First-principles data

formula & symmetry & system & functional & result & expt. \\
\hline
V2Se8I & I422 & - & PET-OMat-S (machine-learned potential) & second-order elastic constant C$_{44}$ 2.18 GPa; Hill-averaged Poisson ratio 0.311 & - \\
PbTiS$_3$ & P4mm, tetragonal & - & PBEsol & second-order elastic constant C$_{44}$ 10.13 GPa; Hill-averaged Poisson ratio 0.321; longitudinal wave speed c$_L$ in a polycrystal 3.171 km s⁻¹; transverse elastic wave velocity in the polycrystal 1.630 km s⁻¹; θ$_D$ from the mean sound velocity 191.4 K & - \\
SiSn & P-6m2 & - & PBEsol & second-order elastic constant C$_{44}$ 27.74 GPa; Hill-averaged Poisson ratio 0.248; Vickers hardness H$_V$ from an empirical formula 5.617 GPa; longitudinal wave speed c$_L$ in a polycrystal 4.946 km s⁻¹; transverse elastic wave velocity in the polycrystal 2.864 km s⁻¹; θ$_D$ from the mean sound velocity 315.9 K & - \\
SrAgTeF & P4/nmm & - & PET-OMAD-S (machine-learned potential) & second-order elastic constant C$_{44}$ 23.37 GPa; Hill-averaged Poisson ratio 0.320; longitudinal wave speed c$_L$ in a polycrystal 3.499 km s⁻¹; transverse elastic wave velocity in the polycrystal 1.801 km s⁻¹; θ$_D$ from the mean sound velocity 214.7 K & - \\
AlB2-type ZrB2 & P6/mmm & - & PET-OMAD-S (machine-learned potential) & second-order elastic constant C$_{44}$ 222.7 GPa; Hill-averaged Poisson ratio 0.151; longitudinal wave speed c$_L$ in a polycrystal 8.885 km s⁻¹; transverse elastic wave velocity in the polycrystal 5.698 km s⁻¹; θ$_D$ from the mean sound velocity 862.6 K & C44 = 247.5 GPa (single crystal, 300 K), Poisson's ratio = 0.144 (298 K), Debye temperature = 585 K \\
ZrWAlC & P6$_3$mc, hexagonal & - & MACE-MPA-0 (machine-learned potential) & second-order elastic constant C$_{44}$ 97.97 GPa; Hill-averaged Poisson ratio 0.269; longitudinal wave speed c$_L$ in a polycrystal 5.505 km s⁻¹; transverse elastic wave velocity in the polycrystal 3.094 km s⁻¹; θ$_D$ from the mean sound velocity 416.6 K & - \\
zincblende ZnSe & - & - & PBEsol & second-order elastic constant C$_{44}$ 39.61 GPa; Hill-averaged Poisson ratio 0.310; longitudinal wave speed c$_L$ in a polycrystal 4.404 km s⁻¹; transverse elastic wave velocity in the polycrystal 2.312 km s⁻¹; θ$_D$ from the mean sound velocity 273.5 K & C44 = 44.1 GPa (298 K), Poisson's ratio = 0.28 (polycrystal, CVD), longitudinal speed of sound = 4.37 km/s, transverse speed of sound = 2.46 km/s, Debye temperature = 275 K (low-temperature limit) \\
ScCuSn & F$\bar{4}$3m, cubic & - & PBEsol & second-order elastic constant C$_{44}$ 59.49 GPa; Hill-averaged Poisson ratio 0.246; longitudinal wave speed c$_L$ in a polycrystal 5.156 km s⁻¹; transverse elastic wave velocity in the polycrystal 2.994 km s⁻¹; θ$_D$ from the mean sound velocity 368.1 K & - \\
InGa$_2$AlAs$_4$ & P$\bar{4}$2m, tetragonal & - & PET-OMAD-S (machine-learned potential) & second-order elastic constant C$_{44}$ 43.18 GPa; Hill-averaged Poisson ratio 0.274; Vickers hardness H$_V$ from an empirical formula 4.874 GPa; longitudinal wave speed c$_L$ in a polycrystal 4.552 km s⁻¹; transverse elastic wave velocity in the polycrystal 2.540 km s⁻¹; θ$_D$ from the mean sound velocity 291.5 K & - \\
Al2NP & P3m1 & - & PET-OMAD-S (machine-learned potential) & second-order elastic constant C$_{44}$ 35.23 GPa; Hill-averaged Poisson ratio 0.322; Vickers hardness H$_V$ from an empirical formula 6.810 GPa; longitudinal wave speed c$_L$ in a polycrystal 7.905 km s⁻¹; transverse elastic wave velocity in the polycrystal 4.055 km s⁻¹; θ$_D$ from the mean sound velocity 548.6 K & - \\
In$_2$PAs & P$\bar{4}$m2, tetragonal & - & PBEsol & second-order elastic constant C$_{44}$ 38.48 GPa; Hill-averaged Poisson ratio 0.291; Vickers hardness H$_V$ from an empirical formula 4.376 GPa; longitudinal wave speed c$_L$ in a polycrystal 4.350 km s⁻¹; transverse elastic wave velocity in the polycrystal 2.360 km s⁻¹; θ$_D$ from the mean sound velocity 262.1 K & - \\
MgLi$_2$In & Fm$\bar{3}$m, cubic & - & PBEsol & second-order elastic constant C$_{44}$ 44.09 GPa; Hill-averaged Poisson ratio 0.214 & - \\
GeSSe & P3m1, trigonal & - & PBE+D3(BJ) & second-order elastic constant C$_{44}$ 11.00 GPa; Hill-averaged Poisson ratio 0.267 & - \\
TiMoN$_2$ & P$\bar{6}$m2, hexagonal & - & PET-OMat-S (machine-learned potential) & second-order elastic constant C$_{44}$ 195.6 GPa; Hill-averaged Poisson ratio 0.235; longitudinal wave speed c$_L$ in a polycrystal 9.003 km s⁻¹; transverse elastic wave velocity in the polycrystal 5.300 km s⁻¹; θ$_D$ from the mean sound velocity 813.8 K & - \\
L12 TiPd$_3$ & - & - & PBEsol & second-order elastic constant C$_{44}$ 127.2 GPa; Hill-averaged Poisson ratio 0.292; longitudinal wave speed c$_L$ in a polycrystal 5.694 km s⁻¹; transverse elastic wave velocity in the polycrystal 3.084 km s⁻¹; θ$_D$ from the mean sound velocity 420.7 K & - \\
bcc Na & - & at 2 GPa & PBEsol & second-order elastic constant C$_{44}$ 8.68 GPa; Hill-averaged Poisson ratio 0.374 & Na (bcc, Im-3m) at ambient pressure: C44 = 4.2 GPa, Poisson's ratio = 0.342 \\